ThCoCu4 (space group Cmmm), double counting: fixed, kelvin: 600 | PBEsol+DMFT at 600 K with a fixed double counting | magnetic ions' share of the states at the poorer edge of the gap by DMFT, taken as 0 if there is no gap or a wide band sets it: 0.0 %
Ba2Mn3CoAs4 (space group P42/mcm) | DFT-r2SCAN | computed least direct gap: 0.22 eV
AgCuSn2 (space group No. 164) | DFT-PBEsol | lowest optical phonon at the zone centre (negative if imaginary): 97.15 cm⁻¹ | resistivity from phonons at 300 K (in the basal plane): 6.997 μΩ cm | resistivity from phonons at 300 K (along c): 11.16 μΩ cm | electron-phonon coupling constant λ: 0.388 | electrons' mean free path at 300 K: 13.18 nm
ArZrCl3 (space group No. 194) | r2SCAN+rVV10, from the optical spectrum | plasma energy of the free electrons: 2.42 eV
Ba8(O2)9 (space group No. 71) | DFT-r2SCAN | density: 5.39 g/cm³ | cohesive energy: 4.46 eV/atom
cesium sodium bismuth chloride (Cs2NaBiCl6) (space group No. 87) | r2SCAN+rVV10 | density: 3.78 g/cm³ | energy above competing phases: -12 meV/atom | cohesive energy: 3.25 eV/atom
Ca2N (space group R-3m), +1.5% biaxial strain in the (0001) plane, other dimensions held | PET-OMAD-S (machine-learned potential) | energy relative to the unstrained cell: 3.888 meV/atom | mean in-plane stress, positive in tension: 1.607 GPa
Cu3ScGa2O6 (space group No. 12) | DFT-PBEsol (remark: doubtful) | hole mass (harmonic mean over directions): 3.999 m_e
zinc-blende ZnSe, +1% biaxial strain in the (110) plane | Stillinger-Weber (force field) | energy relative to the unstrained cell: 1.502 meV/atom | mean in-plane stress, positive in tension: 1.058 GPa
(ICl3O)(Cl2) (space group No. 8) | r2SCAN+D4 | energy of formation: -0.2 eV/atom
ScNiInAl4 (space group No. 123) | DFT-r2SCAN | density: 4.55 g/cm³ | cohesive energy: 4.08 eV/atom | states at Fermi level: 0.29 per eV per atom
B2 WMo, -1.5% uniaxial strain along [111] | EAM (force field) | lowest optical phonon at the zone centre (negative if imaginary): 191.7 cm⁻¹
MgZnO2 (space group No. 65), -0.8% biaxial strain in the (001) plane | PET-OMAD-S (machine-learned potential) | energy relative to the unstrained cell: 0.603 meV/atom | mean in-plane stress, positive in tension: -0.955 GPa
Cd2AsI (space group No. 156), sheet, 2 layers | PBE+D3(BJ) | cleavage energy: 0.3 J/m2
graphite (carbon) (space group No. 194), sheet, 1 layer | DFT-PBE (remark: doubtful) | work function: 4.1 eV; vs experiment: C (graphene, P63/mmc): work function = 4.5 eV (monolayer, UPS)
Janus SnSSe (space group P3m1), +3% biaxial strain in the (0001) plane | PBE+D3(BJ) | elastic constant C33: 27.94 GPa | elastic constant C44: 12.84 GPa | energy relative to the unstrained cell: 15.27 meV/atom | mean in-plane stress, positive in tension: 3.283 GPa | Poisson's ratio (Hill average): 0.247